HfTaWMo (space group Pm), fixed TiTaWMo cell
functional: PBEsol+DMFT
largest screened d-shell local moment in the paramagnetic phase: 0.068 Bohr magnetons
maximum instantaneous local moment of a d shell: 1.733 Bohr magnetons
quasi-particle mass in units of the bare band mass: 1.023

amorphous Si0.5K0.29P0.21O1.67
functional: r²SCAN+rVV10
remark: a learned potential made the glass; this method failed its lab check; its conductivities tend to be low
Allen-Feldman thermal conductivity at 300 K: 0.564 W/(m K)
α(300 K): 0.328 mm²/s

FeSi(100) (P213)/Rh2S3(100) (Pbcn) interface
functional: r²SCAN+rVV10 with HSE06 band edges
ΔE_v (FeSi relative to Rh2S3): -0.17 eV
ΔE_c (FeSi relative to Rh2S3): 0.14 eV

LaBiAl2O6 (space group Imm2), absolute temperature 300 K
functional: r2SCAN
a-axis phonon thermal conductivity κ_ph: 4.5 W/(m K)
b-direction phonon thermal conductivity k_ph: 4.0 W/(m K)
LTC along the c-axis: 4.4 W/(m K)

CaCuAs (space group P-62m)
functional: r2SCAN
E − E(P63/mmc): 107.9 meV/atom

C15H16AgN3O3S (space group P-1)
functional: r²SCAN+rVV10
ΔE_hull: 181 meV/atom
E_coh: 4.87 eV/atom
mass density: 1.85 g/cc

amorphous Cu74Ti26
functional: r2SCAN
remark: a learned potential made the glass; some cells are partly ordered; not converged
Seebeck coefficient at 300 K: 4.4 μV/K

Mg2TaPd9 (space group P4/mmm)
functional: r2SCAN
DOS(E_F): 0.64 per eV per atom

Ru2Be2Al (space group P4/mbm)
functional: r2SCAN
compression modulus: 217 GPa

cubic inverse perovskite Ca3SiO
functional: r²SCAN+rVV10
volume: 20.5 Å³ per atom
lab value: Ca3SiO (Pnma): volume 20.98 Å³/atom (diffraction)

TaMn3Ni12 (space group Im-3m)
functional: r2SCAN
compression modulus: 194 GPa

Ti4NiAu3 (space group P4/mmm)
functional: MACE-MPA-0 (machine-learned potential)
c44: 63.64 GPa
Poisson's ratio (Voigt–Reuss–Hill average): 0.386
speed of sound (longitudinal, polycrystalline): 4.031 km/s
shear sound speed (polycrystalline): 1.740 km/s
Debye temperature (elastic): 231.1 K

Zr6SbN (space group R-3)
functional: r2SCAN
V_zz at the Zr nucleus: 7.54 ×10²¹ V/m²
electric field gradient asymmetry η at the zirconium nucleus: 0.75
size of the Zr NMR quadrupolar coupling C_Q: 32.1 MHz
maximum zirconium nuclear quadrupole resonance (NQR) frequency: 8.84 MHz
V_zz at the Sb nucleus: 6.62 ×10²¹ V/m²
electric field gradient asymmetry η at the antimony nucleus: 0.00

La7AsBr12 (space group R-3)
functional: r²SCAN+rVV10
V_zz at the As nucleus: 1.05 ×10²¹ V/m²
electric field gradient asymmetry η at the arsenic nucleus: 0.00
size of the As NMR quadrupolar coupling C_Q: 7.92 MHz
maximum arsenic nuclear quadrupole resonance (NQR) frequency: 3.96 MHz

InSn3 (space group I4/mmm)
functional: r2SCAN
color coordinate L*: 94
a*: -2
color parameter b*: -1
C* value in CIELAB color space: 2

Na2GeCl4 (space group Cmmm)
functional: revTPSS
volume: 25.0 Å³ per atom

TiTaC2 (space group P4/mmm)
functional: r2SCAN
compression modulus: 305 GPa

BaCaN4 (space group C2)
functional: PBEsol
theoretical band gap: 0.00 eV

TlMnUS3 (space group Cmcm)
functional: r2SCAN
average Bader charge of Tl: 0.66 e
average Bader charge of Mn: 1.04 e
average Bader charge of U: 1.95 e
average Bader charge of S: -1.22 e

TiNb6Ga (space group Amm2), substitutional tantalum on the titanium site (Ta_Ti), substituted fraction x = 1/4
functional: SevenNet-l3i5 (machine-learned potential)
ΔE_sub: 0.17 eV

Cs5AgAs2 (space group R-3m)
functional: WC
c13: 6.37 GPa
c33: 39.15 GPa
c44: 3.43 GPa
Poisson's ratio (Voigt–Reuss–Hill average): 0.335
speed of sound (longitudinal, polycrystalline): 2.316 km/s
shear sound speed (polycrystalline): 1.152 km/s

amorphous InGaZnO4, interstitial Ru, mean over sites, Fermi level at the valence band's top, against hcp Ru
functional: r2SCAN
remark: the same calculation in HSE06 failed its lab check; a learned potential made the glass; only 3 of 6 sites gave a value
formation energy in charge state 0: 3.81 eV

MgCu2Se2 (space group R-3m)
functional: HSE06
cell parameter a: 3.965 Å
c-axis lattice parameter: 20.11 Å
mass density: 5.629 g/cc
average nearest-neighbor distance ⟨d_NN⟩: 2.503 Å
shortest interatomic distance: 2.456 Å

Y2CoPt3Si4 (space group P-4m2)
functional: r2SCAN
relative change in magnetic moment per unit volumetric strain, (dM/M)/(dV/V): 2.01
incompressibility K: 159 GPa